{"formula": "CaH4SO6 (C2/c, 48 atoms per cell, 300 K, diffraction)", "source": "experimental", "unit-cell volume [Å³]": 495.9}
{"formula": "VAgP2Se6 (C2, Z = 2, diffraction)", "source": "experimental", "unit-cell volume [Å³]": 466.9}
{"formula": "BaCa2C2O6F2 (Cmcm, Z = 4, diffraction)", "source": "experimental", "unit-cell volume [Å³]": 690.1}
{"formula": "CsZnF3 (6L hexagonal perovskite, P63/mmc, Z = 6, metastable high-pressure form)", "source": "experimental", "unit-cell volume [Å³]": 471.2}
{"formula": "ErCo2B2 (I4/mmm, 10 atoms per cell, 298 K)", "source": "experimental", "unit-cell volume [Å³]": 115.1}